First-principles data

We ran DFT (PBEsol) on monoclinic zirconia (ZrO2) (space group No. 14) (at 12 GPa) and found that its lowest q = 0 optical phonon frequency ν_opt (minus sign if imaginary) is 186.4 1/cm, its average linear thermal expansion coefficient at 300 K is 3.595 10⁻⁶/K, its thermodynamic Grüneisen parameter γ_th at 300 K is 0.609, its heat capacity at 300 K under constant pressure is 54.63 J/(mol K) and its entropy at 298.15 K is 46.71 J/(mol K). In experiments on ZrO2 (monoclinic, P21/c) at ambient pressure, the linear thermal expansion coefficient is 7.56 10⁻⁶/K. In experiments on ZrO2 (α, P21/c) at ambient pressure, the standard entropy is 50.36 J/(mol K) (298 K). In experiments on ZrO2 (α, monoclinic, P21/c) at ambient pressure, the heat capacity is 13.43 cal/(mol K) (single crystal, 298.15 K). We ran PET-OMAD-S (machine-learned potential) on scheelite-type calcium molybdate (CaMoO4) (space group No. 88) and found that its lowest q = 0 optical phonon frequency ν_opt (minus sign if imaginary) is 103.3 1/cm, its average linear thermal expansion coefficient at 300 K is 14.50 10⁻⁶/K, its thermodynamic Grüneisen parameter γ_th at 300 K is 1.418, its heat capacity at 300 K under constant pressure is 116.28 J/(mol K) and its entropy at 298.15 K is 124.98 J/(mol K). Experiment gives CaMoO4 (I41/a) a linear thermal expansion coefficient of 15.9 10⁻⁶/K (scheelite, polycrystal, 298 to 1123 K, dilatometry), a Grüneisen parameter of 0.884 (293 K, Hill average from single-crystal elastic constants), a heat capacity of 114.3 J/(mol K) (single crystal, 298 K) and a standard entropy of 122.6 J/(mol K) (298.15 K, evaluated compilation). We ran DFT (PBEsol) on InAlSb2 (space group No. 156) and found that its lowest q = 0 optical phonon frequency ν_opt (minus sign if imaginary) is 34.46 1/cm, its average linear thermal expansion coefficient at 300 K is 3.891 10⁻⁶/K, its CTE perpendicular to c at 300 K is 3.588 10⁻⁶/K, its linear thermal expansivity along c at 300 K is 4.498 10⁻⁶/K, its thermodynamic Grüneisen parameter γ_th at 300 K is 0.454 and its heat capacity at 300 K under constant pressure is 94.32 J/(mol K). We ran PET-OMAD-S (machine-learned potential) on scheelite-type SrMoO4 (space group I41/a) and found that its lowest q = 0 optical phonon frequency ν_opt (minus sign if imaginary) is 89.73 1/cm, its average linear thermal expansion coefficient at 300 K is 12.60 10⁻⁶/K, its thermodynamic Grüneisen parameter γ_th at 300 K is 1.165, its heat capacity at 300 K under constant pressure is 117.24 J/(mol K) and its entropy at 298.15 K is 138.18 J/(mol K). Measurements on SrMoO4 (I41/a) find a linear thermal expansion coefficient of 11.5 10⁻⁶/K (powder, 298 to 1273 K, high-temperature X-ray diffraction), a Grüneisen parameter of 0.995 (298 K, Hill average from single-crystal elastic constants, ultrasonic pulse), a heat capacity of 116.7 J/(mol K) (298.15 K, low-temperature calorimetry) and a standard entropy of 128.9 J/(mol K) (tetragonal, 298 K). When SnSiO4 (space group No. 141) is calculated with DFT (PBEsol), the lowest q = 0 optical phonon frequency ν_opt (minus sign if imaginary) is 128.1 1/cm, the average linear thermal expansion coefficient at 300 K is 4.112 10⁻⁶/K, the thermodynamic Grüneisen parameter γ_th at 300 K is 0.944, the heat capacity at 300 K under constant pressure is 103.08 J/(mol K) and the entropy at 298.15 K is 94.08 J/(mol K). When NbP (niobium phosphide) (space group No. 109) is calculated with DFT (PBEsol), the lowest q = 0 optical phonon frequency ν_opt (minus sign if imaginary) is 188.7 1/cm, the average linear thermal expansion coefficient at 300 K is 5.223 10⁻⁶/K, the thermodynamic Grüneisen parameter γ_th at 300 K is 1.390, the heat capacity at 300 K under constant pressure is 42.74 J/(mol K) and the entropy at 298.15 K is 41.74 J/(mol K). We ran DFT (PBEsol) on perovskite potassium zinc fluoride (KZnF3) and found that its lowest q = 0 optical phonon frequency ν_opt (minus sign if imaginary) is 120.1 1/cm, its average linear thermal expansion coefficient at 300 K is 14.11 10⁻⁶/K, its thermodynamic Grüneisen parameter γ_th at 300 K is 1.224, its heat capacity at 300 K under constant pressure is 114.65 J/(mol K) and its entropy at 298.15 K is 151.10 J/(mol K). In the lab, KZnF3 (Pm-3m) shows a linear thermal expansion coefficient of 15 10⁻⁶/K (295 K, X-ray diffraction). We ran DFT (PBEsol) on GeSi3 (space group R3m) and found that its lowest q = 0 optical phonon frequency ν_opt (minus sign if imaginary) is 90.44 1/cm, its average linear thermal expansion coefficient at 300 K is 3.586 10⁻⁶/K, its CTE perpendicular to c at 300 K is 3.465 10⁻⁶/K, its linear thermal expansivity along c at 300 K is 3.830 10⁻⁶/K, its thermodynamic Grüneisen parameter γ_th at 300 K is 0.563 and its heat capacity at 300 K under constant pressure is 83.32 J/(mol K). When MoRuSi (space group No. 216) is calculated with DFT (PBEsol), the lowest q = 0 optical phonon frequency ν_opt (minus sign if imaginary) is 230.9 1/cm, the average linear thermal expansion coefficient at 300 K is 5.088 10⁻⁶/K, the thermodynamic Grüneisen parameter γ_th at 300 K is 1.503, the heat capacity at 300 K under constant pressure is 67.26 J/(mol K) and the entropy at 298.15 K is 73.29 J/(mol K). When rutile-type osmium dioxide (OsO2) (at 7.5 GPa) is calculated with DFT (PBEsol), the lowest q = 0 optical phonon frequency ν_opt (minus sign if imaginary) is 153.8 1/cm, the thermodynamic Grüneisen parameter γ_th at 300 K is 0.430, the heat capacity at 300 K under constant pressure is 53.43 J/(mol K) and the entropy at 298.15 K is 51.39 J/(mol K). When OsO2 (P42/mnm) at ambient pressure is measured, the heat capacity is 13.646 cal/(mol K) (298 K) and the standard entropy is 51.882 J/(mol K) (298 K). When CaAl2Si2-type BaCd2As2 (space group P-3m1) is calculated with PET-OMAD-S (machine-learned potential), the lowest q = 0 optical phonon frequency ν_opt (minus sign if imaginary) is 56.09 1/cm, the average linear thermal expansion coefficient at 300 K is 18.03 10⁻⁶/K, the CTE perpendicular to c at 300 K is 13.39 10⁻⁶/K, the linear thermal expansivity along c at 300 K is 27.31 10⁻⁶/K, the thermodynamic Grüneisen parameter γ_th at 300 K is 1.687 and the heat capacity at 300 K under constant pressure is 124.80 J/(mol K). We ran PET-OMAD-S (machine-learned potential) on RhAl3 (space group No. 221) and found that its lowest q = 0 optical phonon frequency ν_opt (minus sign if imaginary) is 130.5 1/cm, its average linear thermal expansion coefficient at 300 K is 14.19 10⁻⁶/K, its thermodynamic Grüneisen parameter γ_th at 300 K is 2.218, its heat capacity at 300 K under constant pressure is 92.24 J/(mol K) and its entropy at 298.15 K is 113.52 J/(mol K). We ran DFT (PBEsol) on defect chalcopyrite cadmium gallium selenide (CdGa2Se4) and found that its lowest q = 0 optical phonon frequency ν_opt (minus sign if imaginary) is 63.58 1/cm, its average linear thermal expansion coefficient at 300 K is 8.843 10⁻⁶/K, its thermodynamic Grüneisen parameter γ_th at 300 K is 0.624, its heat capacity at 300 K under constant pressure is 166.67 J/(mol K) and its entropy at 298.15 K is 266.70 J/(mol K). Experiment gives CdGa2Se4 (I-4) a linear thermal expansion coefficient of 4.9 10⁻⁶/K (along c, 300 to 873 K). When L21 ZrNi2Al is calculated with DFT (PBEsol), the lowest q = 0 optical phonon frequency ν_opt (minus sign if imaginary) is 99.51 1/cm, the average linear thermal expansion coefficient at 300 K is 11.18 10⁻⁶/K, the thermodynamic Grüneisen parameter γ_th at 300 K is 1.959, the heat capacity at 300 K under constant pressure is 97.00 J/(mol K) and the entropy at 298.15 K is 131.64 J/(mol K). When Li2AuSn (space group No. 216) (at 8 GPa) is calculated with DFT (PBEsol), the lowest q = 0 optical phonon frequency ν_opt (minus sign if imaginary) is 146.4 1/cm, the average linear thermal expansion coefficient at 300 K is 11.87 10⁻⁶/K, the thermodynamic Grüneisen parameter γ_th at 300 K is 1.522, the heat capacity at 300 K under constant pressure is 90.20 J/(mol K) and the entropy at 298.15 K is 121.60 J/(mol K). We ran PET-OMAD-S (machine-learned potential) on LiIO3 (space group P63) and found that its lowest q = 0 optical phonon frequency ν_opt (minus sign if imaginary) is 135.8 1/cm, its average linear thermal expansion coefficient at 300 K is 25.29 10⁻⁶/K, its CTE perpendicular to c at 300 K is 22.02 10⁻⁶/K, its linear thermal expansivity along c at 300 K is 31.83 10⁻⁶/K, its thermodynamic Grüneisen parameter γ_th at 300 K is 1.077 and its heat capacity at 300 K under constant pressure is 101.50 J/(mol K). When LiIO3 (P63) is measured, the linear thermal expansion coefficient is 48 10⁻⁶/K (along c, 298 K), the linear thermal expansion coefficient is 28 10⁻⁶/K (in the basal plane, 298 K), the linear thermal expansion coefficient is 48 10⁻⁶/K (single crystal, along c) and the heat capacity is 106 J/(mol K) (hexagonal). We ran DFT (PBEsol) on antifluorite magnesium germanide (Mg2Ge) and found that its lowest q = 0 optical phonon frequency ν_opt (minus sign if imaginary) is 215.7 1/cm, its average linear thermal expansion coefficient at 300 K is 15.49 10⁻⁶/K, its thermodynamic Grüneisen parameter γ_th at 300 K is 1.369, its heat capacity at 300 K under constant pressure is 70.71 J/(mol K) and its entropy at 298.15 K is 89.10 J/(mol K). Experiment gives it a linear thermal expansion coefficient of 15 10⁻⁶/K (300 K), a Grüneisen parameter of 1.46 (polycrystal, 295 K, macroscopic value from thermal expansion and calorimetry), a heat capacity of 16.62 cal/(mol K) (298 K) and a standard entropy of 20.67 cal/(mol K) (298 K). When pyrite iron disulfide (FeS2) (space group No. 205) is calculated with DFT (PBEsol), the lowest q = 0 optical phonon frequency ν_opt (minus sign if imaginary) is 222.2 1/cm, the average linear thermal expansion coefficient at 300 K is 7.213 10⁻⁶/K, the thermodynamic Grüneisen parameter γ_th at 300 K is 1.498, the heat capacity at 300 K under constant pressure is 60.78 J/(mol K) and the entropy at 298.15 K is 49.77 J/(mol K). When FeS2 (Pa-3) is measured, the linear thermal expansion coefficient is 9.13 10⁻⁶/K (pyrite, 313 K), the Grüneisen parameter is 1.47 (derived from expansion, compressibility and heat capacity), the heat capacity is 62.2 J/(mol K) (pyrite, 298 K) and the standard entropy is 53 J/(mol K) (pyrite, 298 K). We ran DFT (PBEsol) on double perovskite cesium silver indium bromide (Cs2AgInBr6) (space group No. 225) and found that its lowest q = 0 optical phonon frequency ν_opt (minus sign if imaginary) is 11.57 1/cm, its average linear thermal expansion coefficient at 300 K is 25.96 10⁻⁶/K, its thermodynamic Grüneisen parameter γ_th at 300 K is 1.787, its heat capacity at 300 K under constant pressure is 256.1 J/(mol K) and its entropy at 298.15 K is 554.4 J/(mol K). When Cu3Au-type ZnPt3 is calculated with DFT (PBEsol), the lowest q = 0 optical phonon frequency ν_opt (minus sign if imaginary) is 112.0 1/cm, the average linear thermal expansion coefficient at 300 K is 9.732 10⁻⁶/K, the thermodynamic Grüneisen parameter γ_th at 300 K is 2.570, the heat capacity at 300 K under constant pressure is 100.80 J/(mol K) and the entropy at 298.15 K is 158.16 J/(mol K). When MgCu2-type lanthanum dialuminide (LaAl2) is calculated with PET-OMAD-S (machine-learned potential), the lowest q = 0 optical phonon frequency ν_opt (minus sign if imaginary) is 83.22 1/cm, the average linear thermal expansion coefficient at 300 K is 12.27 10⁻⁶/K, the thermodynamic Grüneisen parameter γ_th at 300 K is 1.245, the heat capacity at 300 K under constant pressure is 71.85 J/(mol K) and the entropy at 298.15 K is 105.09 J/(mol K). Measurements on LaAl2 (Fd-3m) find a heat capacity of 73.71 J/(mol K) (298 K) and a standard entropy of 98.76 J/(mol K) (298 K). When AuCd-type MoIr is calculated with DFT (PBEsol), the lowest q = 0 optical phonon frequency ν_opt (minus sign if imaginary) is 108.7 1/cm, the average linear thermal expansion coefficient at 300 K is 5.847 10⁻⁶/K, the thermodynamic Grüneisen parameter γ_th at 300 K is 2.189, the heat capacity at 300 K under constant pressure is 48.52 J/(mol K) and the entropy at 298.15 K is 63.58 J/(mol K). When rhombohedral aluminum carbide (Al4C3) is calculated with DFT (PBEsol), the lowest q = 0 optical phonon frequency ν_opt (minus sign if imaginary) is 167.8 1/cm, the average linear thermal expansion coefficient at 300 K is 5.764 10⁻⁶/K, the CTE perpendicular to c at 300 K is 5.289 10⁻⁶/K, the linear thermal expansivity along c at 300 K is 6.713 10⁻⁶/K, the thermodynamic Grüneisen parameter γ_th at 300 K is 1.191 and the heat capacity at 300 K under constant pressure is 117.04 J/(mol K). When Al4C3 (R-3m) is measured, the heat capacity is 27.91 cal/(mol K) (298 K). We ran DFT (PBEsol) on pyrite-type PtSb2 (space group Pa-3) and found that its lowest q = 0 optical phonon frequency ν_opt (minus sign if imaginary) is 74.01 1/cm, its average linear thermal expansion coefficient at 300 K is 7.981 10⁻⁶/K, its thermodynamic Grüneisen parameter γ_th at 300 K is 1.636, its heat capacity at 300 K under constant pressure is 72.96 J/(mol K) and its entropy at 298.15 K is 111.09 J/(mol K). Experimentally, it has a heat capacity of 68.6 J/(mol K) (298.15 K).